- orthorhombic CuZnPtO4 (Imma, #74): r2SCAN+U paramagnetic Curie temperature θp 3.7 K
- wurtzite cadmium(II) sulfide, strained +1.5% in shear between [0001] and [1-100]: PET-OMat-S+D3(BJ) (machine-learned potential) (remark: without LO-TO splitting) highest optical phonon frequency at Γ 297 cm⁻¹; vs expt.: CdS (F-43m): highest zone-centre phonon = 246 cm⁻¹ (film, 4.1 nm, 100 K, in situ resonant Raman)
- tetragonal ZrRh4Zn2Si (P4/mmm, #123): r2SCAN meta-GGA shear modulus μ 82.2 GPa, Young's modulus (Y) 218 GPa, Poisson's ratio 0.33, mass per unit volume 9.79 g/cc, bulk modulus under hydrostatic loading 209 GPa, A^U 0.47
- tetragonal Cs5Au4F (I4, #79): r2SCAN meta-GGA convex hull distance ΔE_hull 79 meV/atom, cohesive energy 2.58 eV atom⁻¹, mass per unit volume 5.65 g/cc, formation enthalpy with spin-orbit coupling -0.735 eV atom⁻¹
- tetragonal SnSi7C8 (P-4m2, #115): GFN1-xTB (tight binding) lowest zone-center optical phonon frequency (negative if imaginary) 94.43 cm⁻¹
- tetragonal Co2Zn2N (P4/mmm, #123): GGA-PBEsol (remark: the magnetic order is undecided) magnetic moment per atom 0.00 μ_B/atom
- tetragonal Pd2AgAu3 (P4/mmm, #123): r2SCAN meta-GGA electronic density of states N(EF) with SO coupling 0.40 per eV per atom
- trigonal Al3PAs2 (P3m1, #156): GGA-PBEsol electron effective mass 0.38 m₀
- trigonal Hf2CoCu3Al2 (P3m1, #156), under uniaxial strain of +0.8% in the [11-20] direction: HSE06 hybrid DFT theoretical energy band gap 0.00 eV
- triclinic BaSrAmHfO6 (P-1, #2): r2SCAN meta-GGA 5p orbital population per Ba atom (occupied states) 5.9, centre of gravity of the occupied Ba 5p states with respect to the top of the valence band -11.85 eV, 6d orbital population per Am atom (occupied states) 1.5, centre of gravity of the occupied Am 6d states with respect to the top of the valence band -3.85 eV, 5f orbital population per Am atom (occupied states) 5.9, centre of gravity of the occupied Am 5f states with respect to the top of the valence band -1.53 eV
- Sr6RhPd (Amm2): r2SCAN+rVV10 interband part of Im ε(ω) at a photon energy of 0.5 eV 54, interband part of Im ε(ω) at a photon energy of 0.75 eV 37, interband part of Im ε(ω) at a photon energy of 1 eV 28, interband part of Im ε(ω) at a photon energy of 1.25 eV 19, interband part of Im ε(ω) at a photon energy of 1.5 eV 16, interband part of Im ε(ω) at a photon energy of 2 eV 9.6
- hexagonal Ti5Ge3 (P63/mcm, #193): r2SCAN meta-GGA (1/ρ)(dρ/dT) at 300 K 0.38 % per K, ρ(77 K) 6.9 μΩ cm, resistivity of a 8 nm nanowire along the most favorable of the three axes at 300 K 46 μΩ cm, current-weighted MFP at 300 K 4.4 nm, Drude scattering time τ at 300 K 15 fs, electronic thermal conductivity from the Wiedemann–Franz law at 300 K 13 W m⁻¹ K⁻¹
- tetragonal Ca2Pt4Zn3Ga (P-4m2, #115): r2SCAN meta-GGA volume-normalised absorption cross-section of a small spherical particle in water over 400–700 nm 22 μm²/μm³, volume-normalised absorption cross-section of a small spherical particle in water over 700–1350 nm 4.4 μm²/μm³
- trigonal YHBrI (P-3m1, #164), isolated sheet, layer count 1: HSE06+D3 theoretical Eg^dir 4.469 eV, hole effective mass mh* harmonically averaged over directions 3.751 m₀
- orthorhombic Ag5VO4F2 (Amm2, #38), n-type carriers: r2SCAN + spin-orbit coupling (remark: The undoped crystal's own electrons and holes change the coefficient by 10 μV/K or more up to 10¹⁸ per cm³ at 900 K, and the second set's often at heavier doping and lower temperature too. Those values hang on the gap, and on giving electrons and holes the same relaxation time. r2SCAN usually makes a gap too narrow. HSE06 gives these bands a gap of 1.97 eV) thermoelectric power (TEP) at 900 K with doping of 1e+18 per cubic centimetre -443 uV/K, thermoelectric power (TEP) at 900 K with doping of 1e+19 per cubic centimetre -479 uV/K, thermoelectric power (TEP) at 900 K with doping of 1e+20 per cubic centimetre -288 uV/K, thermoelectric power (TEP) at 900 K with doping of 1e+21 per cubic centimetre -105 uV/K
- La2Cu2O5 (Pbam), +2.4% biaxial strain in the (001) plane, other dimensions held: HSE06 hybrid DFT theoretical energy band gap 0.00 eV